When HfAu (space group P4/nmm, No. 129) is calculated with r2SCAN+rVV10, the a is 3.475 angstrom and the cell parameter along the c axis is 6.303 angstrom. Measurements on it find a = 3.46 Å (TiCu type (B11)). We ran BEEF-vdW on IrGe (space group Pnma, No. 62) and found that its a is 5.635 angstrom, its unit cell dimension b is 3.622 angstrom and its cell parameter along the c axis is 6.352 angstrom. As measured, it has a = 5.611, b = 3.49, c = 6.281 Å (diffraction, on the paper's own axes). We ran r2SCAN meta-GGA on a $\mathrm{Sr_{Rb}}$ center in RbCN$_{5}$O$_{2}$ (space group P1, No. 1) (1 in 4) and found that its a is 5.066 angstrom, its unit cell dimension b is 6.021 angstrom, its cell parameter along the c axis is 9.270 angstrom, its average bond length at the dopant site (8 nearest neighbors) is 2.779 angstrom and its volumetric strain based on volume per atom is -4.445 %. We ran HSE06 hybrid DFT on Cu$_{2}$CdGeS$_{2}$Te$_{2}$ (space group Fmm2, No. 42) (+0.75% uniaxial strain along [001]) and found that its a is 8.197 angstrom, its unit cell dimension b is 8.345 angstrom, its cell parameter along the c axis is 11.38 angstrom, its density is 5.389 g/cc, its avg. NN distance r$_{NN}$ is 2.416 angstrom and its shortest center-to-vertex distance in the Cd coordination polyhedron is 2.636 angstrom. We ran DFT (PBE) on Ta$_{4}$AlC$_{3}$ MAX phase and found that its a is 3.138 angstrom and its cell parameter along the c axis is 24.243 angstrom. As measured, it has a = 3.09, c = 23.71 Å (β, 413 MAX phase). When a nanosheet of molybdenum ditelluride is calculated with r2SCAN meta-GGA, the a is 3.561 angstrom and the thickness between the outermost atoms is 3.578 angstrom. When Ag$_{6}$CdBi$_{17}$S$_{30}$ (space group Cm, No. 8) is calculated with r2SCAN meta-GGA, the a is 13.46 angstrom, the unit cell dimension b is 12.06 angstrom and the cell parameter along the c axis is 16.53 angstrom. We ran DFT (PBE) on alpha-manganese sulfide (space group Fm-3m, No. 225) and found that its a is 5.133 angstrom. In the lab, it shows a = 5.192 Å (NaCl type (B1), 130 K). We ran DFT (PBEsol) on RuAg$_{2}$Cu$_{3}$ (space group P3m1, No. 156) (+2.4% biaxial strain in the (0001) plane) and found that its a is 2.743 angstrom, its cell parameter along the c axis is 12.91 angstrom, its density is 10.02 g/cc, its avg. NN distance r$_{NN}$ is 2.594 angstrom, its shortest center-to-vertex distance in the Ag coordination polyhedron is 2.700 angstrom and its maximum distance from Ag to its first-shell neighbors is 2.839 angstrom. We ran DFT (PBEsol) on platinum and found that its a is 3.916 angstrom, its density is 21.57 g/cc, its avg. NN distance r$_{NN}$ is 2.769 angstrom and its mean Pt–neighbor distance (12 nearest neighbors) is 2.769 angstrom. In the lab, it shows a = 3.923 Å (face-centered cubic) and a density of 21.5 g/cm³ (cubic, 298 K). When KBiTi$_{2}$O$_{6}$ (space group P4mm, No. 99) is calculated with r2SCAN meta-GGA, the a is 5.484 angstrom, the density is 5.736 g/cc and the avg. NN distance r$_{NN}$ is 1.987 angstrom. Experiment gives K0.5Bi0.5TiO3 (alloy, tetragonal, P4mm) a density of 5.77 g/cm³ (ceramic, 298 K, X-ray density, powder XRD Rietveld). We ran DFT (PBEsol) on a $\mathrm{Li_{Pd}}$ center in B2 MnPd (space group Pm-3m, No. 221) (1 in 16) and found that its a is 3.049 angstrom, its average bond length at the dopant site (8 nearest neighbors) is 2.636 angstrom and its volumetric strain based on volume per atom is -0.136 %. We ran DFT-LDA on K2CuNbS4 (space group Fddd) and found that its a is 5.433 angstrom, its unit cell dimension b is 12.599 angstrom and its cell parameter along the c axis is 22.225 angstrom. When it is measured, a = 5.585, b = 13.132, c = 23.126 Å (diffraction, on the paper's own axes). We ran r2SCAN meta-GGA on Ga substituting for Al (next to 11 Al and 1 Ni) in NiAl8 (space group I4/mmm) (1 in 24) and found that its a is 8.326 angstrom, its cell parameter along the c axis is 3.904 angstrom, its average bond length at the dopant site (12 nearest neighbors) is 2.808 angstrom and its volumetric strain based on volume per atom is 0.203 %. We ran LAK on zircon lutetium orthovanadate and found that its a is 7.061 angstrom and its cell parameter along the c axis is 6.263 angstrom. As measured, LuVO4 (I41/amd) has a = 7, c = 6.21 Å (ZrSiO4 type). We ran r2SCAN meta-GGA on Sc$_{4}$CSb$_{2}$ (space group I4/mmm, No. 139) and found that its a is 4.451 angstrom, its cell parameter along the c axis is 14.79 angstrom, its density is 4.932 g/cc and its avg. NN distance r$_{NN}$ is 2.456 angstrom. We ran HSE06 hybrid DFT on ordered Cd$_{0.25}$Zn$_{0.75}$Se$_{0.5}$Te$_{0.5}$ (space group R3m, No. 160) and found that its a is 4.269 angstrom and its cell parameter along the c axis is 41.81 angstrom. We ran r2SCAN meta-GGA on TiNbAl$_{6}$ (space group Cmmm, No. 65) and found that its a is 5.412 angstrom, its unit cell dimension b is 8.588 angstrom, its cell parameter along the c axis is 5.412 angstrom, its density is 3.996 g/cc and its avg. NN distance r$_{NN}$ is 2.700 angstrom. We ran DFT (PBEsol) on RuPtCoAl$_{3}$ (space group P4mm, No. 99) (-1.5% biaxial strain in the (001) plane) and found that its a is 2.942 angstrom, its cell parameter along the c axis is 8.792 angstrom, its density is 9.513 g/cc, its avg. NN distance r$_{NN}$ is 2.507 angstrom, its shortest center-to-vertex distance in the Co coordination polyhedron is 2.446 angstrom and its maximum distance from Co to its first-shell neighbors is 2.942 angstrom. When TiPt9Cu2 (space group P4/mmm) is calculated with r2SCAN meta-GGA, the a is 3.894 angstrom, the cell parameter along the c axis is 11.61 angstrom, the density is 18.20 g/cc and the avg. NN distance r$_{NN}$ is 2.734 angstrom. When ordered Ti$_{0.5}$Hf$_{0.5}$N (space group R-3m, No. 166) (at 2 GPa) is calculated with r2SCAN meta-GGA, the a is 3.109 angstrom, the cell parameter along the c axis is 15.07 angstrom, the density is 10.04 g/cc, the avg. NN distance r$_{NN}$ is 2.182 angstrom, the shortest center-to-vertex distance in the Hf coordination polyhedron is 2.209 angstrom and the maximum distance from Hf to its first-shell neighbors is 2.209 angstrom. We ran r2SCAN meta-GGA on InGa7P8 (space group R3m) and found that its a is 3.892 angstrom, its cell parameter along the c axis is 76.49 angstrom, its density is 4.222 g/cc and its avg. NN distance r$_{NN}$ is 2.367 angstrom. We ran DFT (PBEsol) on KCu$_{4}$AsS$_{4}$ (space group P2$_{1}$, No. 4) and found that its a is 6.424 angstrom, its unit cell dimension b is 6.308 angstrom and its cell parameter along the c axis is 9.431 angstrom. When defect chalcopyrite mercury thiogallate is calculated with r2SCAN meta-GGA, the a is 5.590 angstrom and the cell parameter along the c axis is 10.262 angstrom. In experiments on it, a = 5.507, c = 10.23 Å (defect chalcopyrite, 298 K). We ran r2SCAN meta-GGA on TiSi$_{2}$O$_{6}$ (space group C2, No. 5) (+1.2% uniaxial strain along [010]) and found that its a is 9.310 angstrom, its unit cell dimension b is 4.969 angstrom, its cell parameter along the c axis is 5.641 angstrom, its density is 2.546 g/cc, its avg. NN distance r$_{NN}$ is 1.641 angstrom and its shortest center-to-vertex distance in the O coordination polyhedron is 1.618 angstrom. When a $\mathrm{Mo_{Nb}}$ center in WC-type niobium nitride (12.5% Mo) is calculated with r2SCAN meta-GGA, the a is 2.944 angstrom, the cell parameter along the c axis is 2.865 angstrom, the average bond length at the dopant site (6 nearest neighbors) is 2.207 angstrom and the volumetric strain based on volume per atom is -1.028 %. We ran r2SCAN meta-GGA on Ti$_{5}$Co$_{3}$Al$_{2}$ (space group P4/mmm, No. 123) and found that its a is 2.975 angstrom, its cell parameter along the c axis is 16.36 angstrom, its density is 5.389 g/cc, its avg. NN distance r$_{NN}$ is 2.645 angstrom and its shortest interatomic distance is 2.572 angstrom. We ran r2SCAN meta-GGA on orthorhombic bismuth selenide (+0.75% biaxial strain in the (001) plane) and found that its a is 12.45 angstrom, its unit cell dimension b is 4.167 angstrom, its cell parameter along the c axis is 11.57 angstrom, its density is 7.249 g/cc, its avg. NN distance r$_{NN}$ is 2.771 angstrom and its shortest center-to-vertex distance in the Se coordination polyhedron is 2.713 angstrom. Measurements on Bi2Se3 (Pnma) find a = 11.83, b = 4.09, c = 11.62 Å (diffraction, on the paper's own axes). Measurements on unstrained Bi2Se3 (R-3m) find a density of 7.51 g/cm³ (298 K). We ran rev-vdW-DF2 on C15 YIr$_{2}$ (space group Fd-3m, No. 227) and found that its a is 7.542 angstrom. Experiment gives it a = 7.524 Å (C15 Cu2Mg type). When β-selenium tetrachloride is calculated with DFT (PBEsol), the a is 17.227 angstrom, the unit cell dimension b is 9.876 angstrom, the cell parameter along the c axis is 15.657 angstrom and the interaxial angle β is 114.96 deg. When a $\mathrm{Lu_{Ba}}$ center in cubic perovskite barium zirconate (1 in 8) is calculated with r2SCAN meta-GGA, the a is 4.193 angstrom, the average bond length at the dopant site (12 nearest neighbors) is 2.893 angstrom and the volumetric strain based on volume per atom is -0.843 %. We ran r2SCAN meta-GGA on Sn5GeSi3C3 (space group Cm) (+1% biaxial strain in the (010) plane) and found that its a is 6.739 angstrom, its unit cell dimension b is 11.49 angstrom, its cell parameter along the c axis is 6.838 angstrom, its density is 5.219 g/cc, its avg. NN distance r$_{NN}$ is 2.238 angstrom and its shortest center-to-vertex distance in the Si coordination polyhedron is 2.334 angstrom.